Computed values

Crystal & Space group & Case & Functional & Remark & Result & observed \\
\hline
TaSiI4Cl4 & Pm & - & r2SCAN+rVV10 & - & atomic volume 35.1 Å3/atom & - \\
AlB2-type scandium diboride & - & - & r2SCAN meta-GGA & - & atomic volume 10.1 Å3/atom & volume 10.08 Å³/atom (diffraction) \\
TaMo(100) surface & Cmmm, #65 & 9.6 Å film & GGA-PBE & - & electronic DOS in a window of about ±0.2 eV centered on the Fermi energy 1.212 states/eV per atom & - \\
β-manganese pyrovanadate & - & +3% biaxial strain in the (100) plane, other dimensions held & B3LYP & - & calculated energy gap 2.09 eV & unstrained Mn2V2O7 (beta, monoclinic thortveitite-like, C2/m): band gap 1.75 eV (powder, UV-vis diffuse reflectance) \\
LaTh$_2$PS$_4$ & P2$_1$/c, #14 & - & r2SCAN+rVV10 & - & calculated energy gap 0.96 eV & - \\
PbTaSe$_2$ & P-6m2, #187 & - & GGA-PBE & - & net spin moment 0.00 Bohr magnetons per atom & - \\
SnP$_2$S$_6$ & C2, #5 & - & r2SCAN+rVV10 & - & wavenumber of the lowest optical phonon at the Γ point 12 cm-1; wavenumber of the highest vibrational mode at the Brillouin zone center with TO–LO splitting 613 cm-1 & - \\
V$_5$C$_3$H$_2$ & R-3m, #166 & - & r2SCAN meta-GGA & - & net spin moment 0.00 Bohr magnetons per atom & - \\
Si$_9$O$_{16}$(OH)$_4$ & C2, #5 & - & r2SCAN+rVV10 & - & formation energy -2.68 eV atom⁻¹ & - \\
MoSi$_3$C$_4$ & P3m1, #156 & - & GGA-PBEsol & - & electronic DOS in a window of about ±0.2 eV centered on the Fermi energy 0.170 states/eV per atom; G$_H$ 142.4 GPa; Hill Young's modulus E$_H$ 352.7 GPa; elastic stiffness constant C$_{11}$ 444.0 GPa; elastic stiffness constant C$_{12}$ 135.8 GPa; elastic stiffness constant C$_{13}$ 88.00 GPa & - \\
Ra$_2$BiF$_7$ & Cm, #8 & - & r2SCAN meta-GGA & without LO-TO splitting & highest-frequency Γ mode without LO–TO splitting 454 cm-1 & - \\
LuMgIn & P-62m & - & r2SCAN meta-GGA & - & electrical resistivity at 300 K 23.0 micro-ohm cm & - \\
hydrogen chloride phase III & - & - & rev-vdW-DF2 & - & density ρ 1.61 g cm⁻³; energy above the convex hull of competing phases -186 meV/atom & density 1.56 g/cm³ (solid, corrected to 0 K) \\
CsLiMoP2 & I-4m2 & - & r2SCAN meta-GGA & - & formation energy -0.51 eV atom⁻¹ & - \\
AlNbSe4Br4 & #2 & - & r2SCAN+rVV10 & - & net spin moment 0.00 Bohr magnetons per atom & - \\
TlAtF$_6$ & R-3, #148 & - & r2SCAN meta-GGA & - & atomic volume 17.2 Å3/atom & - \\